Simulation summary

| compound | space group | system | functional | remark | result | experimental value |
|---|---|---|---|---|---|---|
| ZrNbSe4 | I-4m2 | -1.5% uniaxial strain along [001] | r²SCAN | doubtful | c-axis Drude plasma frequency 1.788 eV | - |
| Ta2Zr2O9 | Amm2 | temperature: 300 | HSE06 | - | phonon thermal conductivity along c at 300 K from Boltzmann transport calculations with the HSE06 hybrid functional 10.22 W m-1 K-1 | - |
| brownmillerite C2A | - | Li-for-Ca substitution (LiCa), in the growth that favours it most | r2SCAN with HSE06 band edges | further charges may be stable | defect formation energy E^f for a mid-gap Fermi level 0.11 eV | - |
| TaSeS | R3m | - | r2SCAN+rVV10 | - | d ln μ/d ln V of the magnetic moment μ 0.83; K 37.9 GPa | - |
| CoSbS | Pbca | - | HSE06 | - | calculated direct gap Eg^dir 1.24 eV; calculated band gap with SOC 1.01 eV; calculated direct band gap with SOC 1.25 eV | band gap = 0.62 eV (single crystal, 10 K, absorption edge in optical conductivity) |
| HfYBa2O6 | Fm-3m | - | r²SCAN | - | absorption cross section per particle volume (C_abs/V) for a small sphere immersed in water, 400 to 700 nm 0.93 μm²/μm³; absorption cross section per particle volume (C_abs/V) for a small sphere immersed in water, 700 to 1350 nm 4.6 μm²/μm³ | - |
| melt-quenched amorphous Hf0.75Si0.25O1.56N0.3 | - | - | r2SCAN+rVV10 | a learned potential made the glass | electronic dielectric constant 4.26; ε(0) 16.0 | - |
| Y5Sn3S | P63/mcm | - | r²SCAN | - | total DOS at the Fermi energy calculated with SOC 0.47 per eV per atom | - |
| (130) Sn4Li3Se8 surface | C2/m | - | r2SCAN+rVV10 | - | surface energy per unit area 0.41 J/m^2 | - |
| Rh3Y2Si5 | C2/c | - | r²SCAN | - | 44 component of the elastic stiffness tensor in Voigt notation 81.1 GPa; 55 component of the elastic stiffness tensor in Voigt notation 74.6 GPa; 66 component of the elastic stiffness tensor in Voigt notation 94.0 GPa; 15 component of the elastic stiffness tensor in Voigt notation 16.8 GPa; 25 component of the elastic stiffness tensor in Voigt notation -0.9 GPa; 35 component of the elastic stiffness tensor in Voigt notation 0.1 GPa | - |
| Sn4HfSc | Amm2 | - | r²SCAN | metallic, and in good metals electrons carry most of the heat | K/μ 1.69; longitudinal acoustic velocity 4.13 km/s; transverse speed of sound 2.38 km/s; average speed of sound 2.64 km/s; Debye temperature TD 276 K; lower limit of lattice thermal conductivity 0.61 W m-1 K-1 | - |
| (11-20) Bi6AuPd surface | R-3 | 3.5 Å film | HISS | - | WF 4.70 eV | - |
| VMn2O5 | C2/c | - | r2SCAN+U | without LO-TO splitting | top zone-centre optical mode 882 cm^-1 | - |
| Mg3Hg3Se5Te | P3m1 | - | PBEsol | without LO-TO splitting | top zone-centre optical mode 292 cm^-1 | - |
| (001) stannous selenide surface | P41212 | - | r2SCAN+rVV10 | - | surface ionization energy 4.64 eV | SnSe (orthorhombic (GeS-type, Pnma)): surface ionisation energy = 4.92 eV ((100) face, XPS secondary cut-off) |
| NiZnGeO4 | Cmcm | - | r2SCAN+U | - | net magnetization 0.00 μB per atom | - |
| GdSrLiS3 | C2/m | - | r²SCAN | - | energy above hull (E_hull) 0.0 meV per atom; E_coh 4.91 eV atom⁻¹; density ρ 4.19 g/cm^3 | - |
| BaMoP2O8 | P-3 | - | r2SCAN+U | - | effective density of states in the valence band at 300 K 3.6e+20 per cm³; E(VB) − E(VB−1) in the spin channel of the valence-band maximum 0.15 eV; depth of the opposite-spin valence-band top below the VBM 1.29 eV | - |
| double perovskite PtMgLa2O6 | - | antisite La on the Pt sublattice (LaPt) | r2SCAN with HSE06 band edges | further charges may be stable | free-to-bound emission linewidth at 300 K (electron capture in charge state 0) 0.54 eV | - |
| CdCaBaSb2 | Cmc21 | +1% uniaxial strain along [100] | PBEsol | - | E_strain 0.629 meV per atom; uniaxial tensile stress (negative in compression) 0.643 GPa | - |
| melt-quenched amorphous TiO2-ZrO2-Al2O3 (27 mol% ZrO2 and 8.1 mol% Al2O3, balance TiO2) | - | - | r2SCAN+rVV10 | a learned potential made the glass | density ρ 4.31 g/cm^3 | - |
| Bi4Ag4Pb3Ca | Cm | - | MACE-MPA-0 (machine-learned potential) | - | formation enthalpy -0.11 eV atom⁻¹ | - |
| Ag2LiIBr6 | P1 | - | r2SCAN with spin–orbit coupling | - | SOC-induced valence-band spin splitting 45 meV; conduction band spin-splitting energy 55 meV | - |
| Ir(111)/Al-terminated 312 MAX-type Ti3AlC2(0001) stack | - | - | r2SCAN+rVV10 | - | interfacial spacing d 1.97 Å | - |